Simulation summary

We ran r2SCAN on ZnMg3Ca (#11) (remark: metallic, and in good metals electrons carry most of the heat) and found that its Pugh's ratio B/G is 1.95, its longitudinal wave speed c_L is 4.97 km/s, its transverse sound velocity is 2.75 km/s, its mean acoustic wave velocity is 3.06 km/s, its θ_Debye is 314 K and its glass limit of κ_lat is 0.69 W m-1 K-1. We ran r2SCAN on AuSiF6 (#2) and found that its Pugh's ratio B/G is 2.22, its longitudinal wave speed c_L is 2.92 km/s, its transverse sound velocity is 1.55 km/s, its mean acoustic wave velocity is 1.73 km/s, its θ_Debye is 222 K and its glass limit of κ_lat is 0.62 W m-1 K-1. When V4O9 (#12) is calculated with r2SCAN+U, the Pugh's ratio B/G is 1.52, the longitudinal wave speed c_L is 5.62 km/s, the transverse sound velocity is 3.33 km/s, the mean acoustic wave velocity is 3.69 km/s, the θ_Debye is 461 K and the glass limit of κ_lat is 1.2 W m-1 K-1. We ran r2SCAN on barium iridium trioxide (BaIrO3) (#186) and found that its Pugh's ratio B/G is 4.82, its longitudinal wave speed c_L is 3.20 km/s, its transverse sound velocity is 1.29 km/s, its mean acoustic wave velocity is 1.46 km/s, its θ_Debye is 178 K and its glass limit of κ_lat is 0.54 W m-1 K-1. As measured, BaIrO3 (3C) has a Debye temperature of 335 K (calorimetric, low-temperature specific heat). We ran r2SCAN on AlTiAu2 (#225) (remark: metallic, and in good metals electrons carry most of the heat) and found that its Pugh's ratio B/G is 6.09, its longitudinal wave speed c_L is 4.02 km/s, its transverse sound velocity is 1.47 km/s, its mean acoustic wave velocity is 1.67 km/s, its θ_Debye is 196 K and its glass limit of κ_lat is 0.60 W m-1 K-1. When InLaS3 (#62) is calculated with r2SCAN, the Pugh's ratio B/G is 2.03, the longitudinal wave speed c_L is 5.02 km/s, the transverse sound velocity is 2.73 km/s, the mean acoustic wave velocity is 3.05 km/s, the θ_Debye is 323 K and the glass limit of κ_lat is 0.74 W m-1 K-1. When gadolinium zirconate (Gd2Zr2O7) (#227) is calculated with r2SCAN, the Pugh's ratio B/G is 1.86, the longitudinal wave speed c_L is 6.66 km/s, the transverse sound velocity is 3.73 km/s, the mean acoustic wave velocity is 4.15 km/s, the θ_Debye is 520 K and the glass limit of κ_lat is 1.4 W m-1 K-1. Measurements on it find a Debye temperature of 513.3 K (from elastic constants, ultrasonic pulse-echo). Measurements on Gd2Zr2O7 (alloy, Fm-3m) find a longitudinal speed of sound of 6.026 km/s (98.25% dense, ultrasonic reflection), a transverse speed of sound of 3.371 km/s (98.25% dense, ultrasonic reflection) and a mean speed of sound of 3.752 km/s (98.25% dense, ultrasonic reflection). When Al2GaMg (#123) is calculated with r2SCAN (remark: metallic, and in good metals electrons carry most of the heat), the Pugh's ratio B/G is 1.99, the longitudinal wave speed c_L is 5.64 km/s, the transverse sound velocity is 3.09 km/s, the mean acoustic wave velocity is 3.45 km/s, the θ_Debye is 397 K and the glass limit of κ_lat is 0.99 W m-1 K-1. When FeMnTi4 (#123) is calculated with r2SCAN (remark: metallic, and in good metals electrons carry most of the heat), the Pugh's ratio B/G is 1.92, the longitudinal wave speed c_L is 6.21 km/s, the transverse sound velocity is 3.44 km/s, the mean acoustic wave velocity is 3.83 km/s, the θ_Debye is 465 K and the glass limit of κ_lat is 1.2 W m-1 K-1. We ran r2SCAN on PtNiMnNb (#47) (remark: metallic, and in good metals electrons carry most of the heat) and found that its Pugh's ratio B/G is 1.84, its longitudinal wave speed c_L is 5.28 km/s, its transverse sound velocity is 2.96 km/s, its mean acoustic wave velocity is 3.30 km/s, its θ_Debye is 407 K and its glass limit of κ_lat is 1.1 W m-1 K-1. We ran r2SCAN on Pt4CuSn (C2/m) (remark: metallic, and in good metals electrons carry most of the heat) and found that its Pugh's ratio B/G is 5.13, its longitudinal wave speed c_L is 3.95 km/s, its transverse sound velocity is 1.55 km/s, its mean acoustic wave velocity is 1.76 km/s, its θ_Debye is 210 K and its glass limit of κ_lat is 0.63 W m-1 K-1. We ran r2SCAN on Sc2Ir2Ga3 (C2/m) (remark: metallic, and in good metals electrons carry most of the heat) and found that its Pugh's ratio B/G is 2.38, its longitudinal wave speed c_L is 4.66 km/s, its transverse sound velocity is 2.42 km/s, its mean acoustic wave velocity is 2.71 km/s, its θ_Debye is 314 K and its glass limit of κ_lat is 0.80 W m-1 K-1. We ran r2SCAN on Bi5O2S5 (#12) (remark: metallic, and in good metals electrons carry most of the heat) and found that its Pugh's ratio B/G is 2.57, its longitudinal wave speed c_L is 3.01 km/s, its transverse sound velocity is 1.53 km/s, its mean acoustic wave velocity is 1.71 km/s, its θ_Debye is 179 K and its glass limit of κ_lat is 0.42 W m-1 K-1. When Bi4V2O11 (P21/c) is calculated with r2SCAN, the Pugh's ratio B/G is 1.36, the longitudinal wave speed c_L is 3.61 km/s, the transverse sound velocity is 2.20 km/s, the mean acoustic wave velocity is 2.43 km/s, the θ_Debye is 297 K and the glass limit of κ_lat is 0.75 W m-1 K-1. We ran r2SCAN on Cu4RhZr (#216) (remark: metallic, and in good metals electrons carry most of the heat) and found that its Pugh's ratio B/G is 2.62, its longitudinal wave speed c_L is 5.38 km/s, its transverse sound velocity is 2.71 km/s, its mean acoustic wave velocity is 3.03 km/s, its θ_Debye is 382 K and its glass limit of κ_lat is 1.1 W m-1 K-1. We ran r2SCAN on TiVRu2 (Fm-3m) (remark: metallic, and in good metals electrons carry most of the heat) and found that its Pugh's ratio B/G is 2.27, its longitudinal wave speed c_L is 6.51 km/s, its transverse sound velocity is 3.43 km/s, its mean acoustic wave velocity is 3.83 km/s, its θ_Debye is 475 K and its glass limit of κ_lat is 1.3 W m-1 K-1. When C5H7N9 (Pc) is calculated with r2SCAN+rVV10, the Pugh's ratio B/G is 2.86, the longitudinal wave speed c_L is 4.18 km/s, the transverse sound velocity is 2.04 km/s, the mean acoustic wave velocity is 2.29 km/s, the θ_Debye is 317 K and the glass limit of κ_lat is 1.0 W m-1 K-1. We ran r2SCAN+U on Fe3Co2P6TeO24 (#1) and found that its Pugh's ratio B/G is 2.27, its longitudinal wave speed c_L is 7.09 km/s, its transverse sound velocity is 3.74 km/s, its mean acoustic wave velocity is 4.18 km/s, its θ_Debye is 540 K and its glass limit of κ_lat is 1.5 W m-1 K-1. We ran r2SCAN+U+rVV10 on CoCu2Br4 (#121) and found that its Pugh's ratio B/G is 2.56, its longitudinal wave speed c_L is 3.01 km/s, its transverse sound velocity is 1.53 km/s, its mean acoustic wave velocity is 1.71 km/s, its θ_Debye is 176 K and its glass limit of κ_lat is 0.40 W m-1 K-1. We ran r2SCAN on GaAuTi (#216) and found that its Pugh's ratio B/G is 2.56, its longitudinal wave speed c_L is 4.62 km/s, its transverse sound velocity is 2.34 km/s, its mean acoustic wave velocity is 2.62 km/s, its θ_Debye is 296 K and its glass limit of κ_lat is 0.74 W m-1 K-1. When FeMnTi6 (#139) is calculated with r2SCAN (remark: metallic, and in good metals electrons carry most of the heat), the Pugh's ratio B/G is 2.26, the longitudinal wave speed c_L is 6.17 km/s, the transverse sound velocity is 3.25 km/s, the mean acoustic wave velocity is 3.64 km/s, the θ_Debye is 438 K and the glass limit of κ_lat is 1.2 W m-1 K-1. We ran r2SCAN on BiCuO5As (#2) and found that its Pugh's ratio B/G is 1.70, its longitudinal wave speed c_L is 3.60 km/s, its transverse sound velocity is 2.07 km/s, its mean acoustic wave velocity is 2.30 km/s, its θ_Debye is 285 K and its glass limit of κ_lat is 0.75 W m-1 K-1. We ran r2SCAN on Ru2MnTa (#123) (remark: metallic, and in good metals electrons carry most of the heat) and found that its Pugh's ratio B/G is 1.96, its longitudinal wave speed c_L is 5.71 km/s, its transverse sound velocity is 3.15 km/s, its mean acoustic wave velocity is 3.51 km/s, its θ_Debye is 427 K and its glass limit of κ_lat is 1.1 W m-1 K-1. We ran r2SCAN on Al2GaNi9 (#123) (remark: metallic, and in good metals electrons carry most of the heat) and found that its Pugh's ratio B/G is 2.07, its longitudinal wave speed c_L is 6.38 km/s, its transverse sound velocity is 3.46 km/s, its mean acoustic wave velocity is 3.86 km/s, its θ_Debye is 517 K and its glass limit of κ_lat is 1.5 W m-1 K-1.